At the PET-OMat-S (machine-learned potential) level, CdAl2 in Fm-3m shows a formation energy from the elements of 0.3 eV per atom.

According to r2SCAN meta-GGA, Sc3GaO in C2/c has a formation energy from the elements of -1.6 eV per atom.

At the r2SCAN meta-GGA level, AgIn2AsS2 in I-4m2 shows a formation energy from the elements of -0.5 eV per atom.

At the r2SCAN+U level, Co3F8·2H2O in P-1 shows a formation energy from the elements of -1.8 eV per atom.

According to optB88-vdW, PtRh4Ti5 in P4/mmm has a formation energy from the elements of -0.8 eV per atom.

At the r2SCAN meta-GGA level, AgCrTiS4 in P1 shows a formation energy from the elements of -1.1 eV per atom.

According to DFT (PBEsol), Mn2IrCo2PdGa2 in P-4m2 has a formation energy from the elements of -0.3 eV per atom.

At the optB86b-vdW level, K2LiSb in Cmcm shows a formation energy from the elements of -0.5 eV per atom.

According to DFT (PBEsol), Cu2GeSeS2 in Cc has a formation energy from the elements of -0.3 eV per atom.

According to DFT (PBEsol), HfCu2 in I4/mmm has a formation energy from the elements of -0.1 eV per atom.

At the DFT (PBEsol) level, Sc5Pb3 in P63/mcm shows a formation energy from the elements of -0.5 eV per atom. Measurements on Sc5Pb3 (P63/mcm) find a formation enthalpy of -490.4 kJ/mol (high-temperature direct synthesis calorimetry).

According to r2SCAN+rVV10, Ba5Sb2O2 in C2/m has a formation energy from the elements of -1.9 eV per atom.

According to DFT-LDA, MgY2HfO6 in R-3 (remark: doubtful: it includes the strain energy of another functional's geometry) has a formation energy from the elements of -3.7 eV per atom.

At the r2SCAN+rVV10 level, Cs2PS5 in P-1 shows a formation energy from the elements of -0.9 eV per atom.

According to r2SCAN meta-GGA, Y6CuAg5 in Immm has a formation energy from the elements of -0.3 eV per atom.

At the r2SCAN meta-GGA level, CoPTe in Pca21 shows a formation energy from the elements of -0.2 eV per atom.

According to r2SCAN+rVV10, Rb6PtTe2 in Immm has a formation energy from the elements of -0.8 eV per atom.

According to r2SCAN+rVV10, C5H16CrN2O4 in P-1 has a formation energy from the elements of -0.6 eV per atom.

At the DFT-LDA level, hexagonal calcium hydride (started as P63/mmc) shows a formation energy from the elements of -0.7 eV per atom. Experiment gives CaH2 (Pnma) a formation enthalpy of -192.5 kJ/mol (298 K).

According to r2SCAN meta-GGA, ThNCl in P4/nmm has a formation energy from the elements of -2.4 eV per atom.

According to r2SCAN+rVV10, YTc6Si2 in I4/mmm has a formation energy from the elements of -0.4 eV per atom.

At the revPBE level, half-Heusler LuPtBi in F-43m shows a formation energy from the elements of -1.0 eV per atom.

At the r2SCAN+U+rVV10 level, NH4FeCl3 in P1 shows a formation energy from the elements of -0.9 eV per atom.

According to r2SCAN+rVV10, Sc3TlO in Pm-3m has a formation energy from the elements of -1.6 eV per atom.